DFT results

formula & space group & system & method & result & measured \\
\hline
trigonal CaMg$_2$Sb$_2$ & P$\bar{3}$m1, No. 164 & -1.5% biaxial strain parallel to (0001) & PBEsol & lowest optical phonon at the zone centre (negative if imaginary) 79.42 cm⁻¹; mean lattice thermal conductivity at 300 K 5.410 W/(m K); lattice thermal conductivity across the c axis at 300 K 5.282 W/(m K); lattice thermal conductivity along the c axis at 300 K 5.665 W/(m K); mean lattice thermal conductivity at 300 K with a single isotope of each element 5.468 W/(m K) & unstrained CaMg2Sb2 (P-3m1): thermal conductivity 4.55 W/(m K) (polycrystal, 295 K, laser flash) \\
tetragonal Al$_4$PAs$_2$Sb & I$\bar{4}$2m, No. 121 & - & PBE & lowest optical phonon at the zone centre (negative if imaginary) 91.20 cm⁻¹ & - \\
rock-salt SrS & Fm-3m & +1.2% uniaxial strain along [111] & PBEsol & lowest optical phonon at the zone centre (negative if imaginary) 182.6 cm⁻¹; mean lattice thermal conductivity at 300 K 11.97 W/(m K); lattice thermal conductivity across the c axis at 300 K 11.97 W/(m K); lattice thermal conductivity along the c axis at 300 K 11.97 W/(m K); mean lattice thermal conductivity at 300 K with a single isotope of each element 12.07 W/(m K) & - \\
hexagonal NbPt & P6$_3$/mmc, No. 194 & - & PBEsol & lowest optical phonon at the zone centre (negative if imaginary) 82.25 cm⁻¹ & - \\
monoclinic CoNi$_7$SiGe$_7$ & Cm, No. 8 & - & PET-OMat-S (machine-learned potential) & lowest optical phonon at the zone centre (negative if imaginary) 67.12 cm⁻¹ & - \\
TaAl2 & I4/mmm & - & PBEsol & lowest optical phonon at the zone centre (negative if imaginary) 160.6 cm⁻¹ & - \\
B2 cobalt monoaluminide & - & ε_[110] = +1.5%, uniaxial & SevenNet-l3i5 (machine-learned potential) & lowest optical phonon at the zone centre (negative if imaginary) 283.2 cm⁻¹ & - \\
cubic AlWMoNi & F$\bar{4}$3m, No. 216 & - & LDA & lowest optical phonon at the zone centre (negative if imaginary) 159.6 cm⁻¹ & - \\
perovskite sodium metaantimonate & Pnma, No. 62 & - & PBEsol & lowest optical phonon at the zone centre (negative if imaginary) 102.6 cm⁻¹; mean electronic relative permittivity 4.425; long-wavelength refractive index (mean over directions) 2.104 & NaSbO3 (R-3): refractive index 1.75 (powder, commercial grade, about 95% pure) \\
WC-type niobium mononitride & - & +1% biaxial strain parallel to (11$\bar{2}$0) & PBEsol & lowest optical phonon at the zone centre (negative if imaginary) 509.0 cm⁻¹ & - \\
BaCu2S2 & I4/mmm & +1.5% biaxial strain in the (001) plane & PBEsol & lowest optical phonon at the zone centre (negative if imaginary) 73.89 cm⁻¹ & - \\
cubic barium dichloride & - & at 2 GPa & PBEsol & lowest optical phonon at the zone centre (negative if imaginary) 150.5 cm⁻¹; mean lattice thermal conductivity at 300 K 5.304 W/(m K); mean lattice thermal conductivity at 300 K with a single isotope of each element 5.378 W/(m K) & - \\
hexagonal Ta$_2$MoN$_3$ & P$\bar{6}$m2, No. 187 & - & PET-MAD-S 1.6 (machine-learned potential) & lowest optical phonon at the zone centre (negative if imaginary) 107.1 cm⁻¹ & - \\
rhombohedral InBNSb & R3m, No. 160 & - & MACE-MPA-0 (machine-learned potential) & lowest optical phonon at the zone centre (negative if imaginary) 65.16 cm⁻¹ & - \\
tetragonal Cd$_2$HgSSe$_2$ & I$\bar{4}$m2, No. 119 & - & PET-OMat-S (machine-learned potential) & lowest optical phonon at the zone centre (negative if imaginary) 27.07 cm⁻¹ & - \\
tetragonal LaRuC & P4/nmm, No. 129 & - & r2SCAN & lowest optical phonon at the zone centre (negative if imaginary) 40.66 cm⁻¹ & - \\
orthorhombic titania & Pnma, No. 62 & shear strain of +1.5% between the [100] and [001] directions & PBEsol & lowest optical phonon at the zone centre (negative if imaginary) 25.49 cm⁻¹ & - \\
cubic RuCu$_2$Al & Fm$\bar{3}$m, No. 225 & - & PW91 & lowest optical phonon at the zone centre (negative if imaginary) 176.7 cm⁻¹ & - \\
trigonal InGaAlP$_3$ & P3m1, No. 156 & - & r2SCAN+D3(BJ) & lowest optical phonon at the zone centre (negative if imaginary) 60.36 cm⁻¹ & - \\
trigonal InGaAlN$_3$ & P3m1, No. 156 & - & PET-MAD-S 1.6+D3(BJ) (machine-learned potential) & lowest optical phonon at the zone centre (negative if imaginary) 95.98 cm⁻¹ & - \\
rhombohedral K$_4$ZnP$_2$ & R$\bar{3}$m, No. 166 & - & PBE & lowest optical phonon at the zone centre (negative if imaginary) 52.36 cm⁻¹ & - \\
tetragonal Ga$_2$AlNAs$_2$ & I$\bar{4}$m2, No. 119 & - & PBEsol & lowest optical phonon at the zone centre (negative if imaginary) 70.84 cm⁻¹ & - \\
tetragonal KLiTe & P4/nmm, No. 129 & ε_[001] = +2%, uniaxial & PBEsol & lowest optical phonon at the zone centre (negative if imaginary) 67.31 cm⁻¹; mean lattice thermal conductivity at 300 K 2.201 W/(m K); lattice thermal conductivity across the c axis at 300 K 2.637 W/(m K); lattice thermal conductivity along the c axis at 300 K 1.328 W/(m K); mean lattice thermal conductivity at 300 K with a single isotope of each element 2.284 W/(m K) & - \\
CsCl-type ZrRu & - & +3% biaxial strain parallel to (001) & PET-MAD-S 1.6 (machine-learned potential) & lowest optical phonon at the zone centre (negative if imaginary) 149.6 cm⁻¹ & - \\